RuAuTe₄ (P2/m, #10), treated as non-magnetic by r²SCAN => crystal density 8.24 g/cm3, cohesive energy per atom 3.32 eV/atom, electronic DOS g(E_F) 0.403 per eV per atom
Pd₃TeSe₅ (R3, #146) by MACE-MPA-0 (machine-learned potential) => minimum optical phonon frequency ω_min at the Γ point (imaginary modes negative) 81.70 cm^-1
SnGaPd₆Ba₂ (C2/m, #12) by r²SCAN => interband ε_2 averaged over 800–2500 nm 24
Rh₃Ce (Pm3̄m, #221) by PBE => a 4.060 Å [measured: a = 4.015 Å (polycrystal, powder X-ray diffraction)]
V₂InO₆ (P1̄, #2) by r2SCAN+U shifted to the HSE06 gap => long-wavelength index of refraction 2.38, ion-clamped dielectric constant 5.65, real part of the complex refractive index at 589 nm 2.63, Δn (long-wavelength limit) 0.251, Δn(589 nm) 0.456, direct absorption edge (α = 1 μm⁻¹) 2.33 eV
SnGa₂Ba (Pnma, #62) by r²SCAN => wavelength of the dip in R(λ) 490 nm, reflectance at the dip 54 %
(Ba₀.₆₂₅Sr₀.₃₇₅)₂SiO₄ (Pnma, #62), substitutionally disordered alloy by r²SCAN (remark: The cell didn't keep the structure that is given, since the atoms of one kind of site moved 0.26 Å together, so its values are those of a distorted form) => E_mix 11.2 meV per atom, Ω (regular solution model) 0.167 eV per shared site, crystal density 5.10 g/cm3, volume in excess of the Vegard's law prediction 0.9 %
CsHoZnTe3 (Cmcm) by r²SCAN => bulk modulus B_0 21 GPa
trigonal Si₃N₄(101̄0)/rhombohedral BaTiO₃(112̄0) stack by r2SCAN+rVV10 with HSE06 band edges => valence band discontinuity ΔE_v (positive if higher in the film) 1.99 eV, conduction band discontinuity ΔE_c (positive if higher in the film) 4.47 eV
C18H26Lu2N2O20 (P-1) by r2SCAN+rVV10 => C24 -1.9 GPa, C25 -0.2 GPa, C26 4.6 GPa, C34 -11.1 GPa, C35 15.1 GPa, C36 -0.6 GPa
MgTe (F-43m), electrons by HSE06 + spin-orbit coupling => highest power factor normalised by the relaxation time at 300 K 6.8 ×10¹⁰ W/(m K² s), highest power factor normalised by the relaxation time at 600 K 23 ×10¹⁰ W/(m K² s), highest power factor normalised by the relaxation time at 900 K 50 ×10¹⁰ W/(m K² s)
non-crystalline (Al₀.₅₃B₀.₄₇)₂O₃ by r2SCAN with HSE06's shift (remark: a learned potential made the glass) => theoretical Tauc bandgap E_g 6.715 eV, RI at 633 nm 1.589
LiGeSbF₆ (P3, #143) by HSE06 => theoretical energy band gap 5.35 eV
Li₄OBr₂ (I4/mmm, #139), uniaxial [110] strain of +2.25%, laterally clamped by PET-MAD-S 1.6 (machine-learned potential) => minimum optical phonon frequency ω_min at the Γ point (imaginary modes negative) 80.11 cm^-1
Y3Ir7B2 (R-3m) by r²SCAN => bulk modulus B_0 226 GPa
AlGa₂InO₆ (C2/c, #15), hydrogen interstitial (Hᵢ) by the study of a defect in DD-RSH-CAM (with r2SCAN's lattice and size correction) => E_f(H_i⁺) at the VBM (DD-RSH-CAM, relative to H₂ gas) -3.73 eV
RbCaPuCl6 (P-31c) by r2SCAN+rVV10 => atomic volume 33.1 Å³ per atom
Ga₄Pt₂Ti₃ (C2/m, #12) by r²SCAN => C46 -7.0 GPa
MnMgO₃ (R3̄, #148) by r²SCAN (remark: not the ground state) => magnetic moment per atom 0.60 Bohr magnetons per atom
MoV₂BaO₈ (C2/m, #12) by r2SCAN+U => effective hole mass parallel to b 2.0 m_0, hole effective mass at 3 degrees from the crystallographic a direction 7.7 m_0
CoTeO3 (Pnma) by r2SCAN+U => C11 187 GPa, C12 63.2 GPa, C13 66.7 GPa, C22 149 GPa, C23 75.7 GPa, C33 156 GPa
Cu2NiI4 (I-42m) by PBEsol+SOC => largest local magnetic moment (spin contribution) 0.839 μ_B, largest magnitude of the atomic orbital moment μ_L 0.033 μ_B
zincblende GeC (F4̄3m, #216) by TASK => direction-averaged hole mass m_h (harmonic mean) 0.309 m_0
NiV₂Ge (P2₁/m, #11) by r²SCAN => fractional change in magnetic moment per fractional change in volume 6.50, bulk modulus B 163 GPa